tetragonal Cu2NiZn [P4/mmm, #123]
functional: first-order quasi-harmonic phonons in HSE06 (with r2SCAN's k-mesh correction)
α_L (directional avg., 300 K, HSE06): 16.0 ×10⁻⁶ K⁻¹
average linear CTE (300–1000 K, HSE06): 16.7 ×10⁻⁶ K⁻¹
Grüneisen γ (300 K, HSE06): 1.99
HSE06 thermal pressure coefficient at 300 K: 6.56 MPa/K
K_R (300 K, HSE06): 130.8 GPa
C_p(300 K) from HSE06: 97.6 J/(mol K)

cristobalite-type boron orthophosphate (BPO4) [I-4, #82]
functional: first-order quasi-harmonic phonons in HSE06 (with r2SCAN's k-mesh correction)
α_L (directional avg., 300 K, HSE06): 6.0 ×10⁻⁶ K⁻¹
average linear CTE (300–1000 K, HSE06): 8.3 ×10⁻⁶ K⁻¹
Grüneisen γ (300 K, HSE06): 0.51
HSE06 thermal pressure coefficient at 300 K: 1.01 MPa/K
K_R (300 K, HSE06): 55.9 GPa
C_p(300 K) from HSE06: 77.4 J/(mol K)
measured: linear thermal expansion coefficient = 9 10⁻⁶/K (298 to 1273 K), bulk modulus = 56 GPa (powder, high-pressure X-ray diffraction)

Ca3Mg2O2N2 [R-3m]
functional: first-order quasi-harmonic phonons in HSE06 (with r2SCAN's k-mesh correction)
α_L (directional avg., 300 K, HSE06): 12.1 ×10⁻⁶ K⁻¹
average linear CTE (300–1000 K, HSE06): 13.7 ×10⁻⁶ K⁻¹
Grüneisen γ (300 K, HSE06): 1.58
HSE06 thermal pressure coefficient at 300 K: 3.93 MPa/K
K_R (300 K, HSE06): 105.8 GPa
C_p(300 K) from HSE06: 185.4 J/(mol K)

wolframite-type scandium orthoniobate (ScNbO4) [P2/c, #13]
functional: first-order quasi-harmonic phonons in HSE06 (with r2SCAN's k-mesh correction)
α_L (directional avg., 300 K, HSE06): 4.5 ×10⁻⁶ K⁻¹
average linear CTE (300–1000 K, HSE06): 5.8 ×10⁻⁶ K⁻¹
Grüneisen γ (300 K, HSE06): 0.92
HSE06 thermal pressure coefficient at 300 K: 2.45 MPa/K
K_R (300 K, HSE06): 180.4 GPa
C_p(300 K) from HSE06: 112.2 J/(mol K)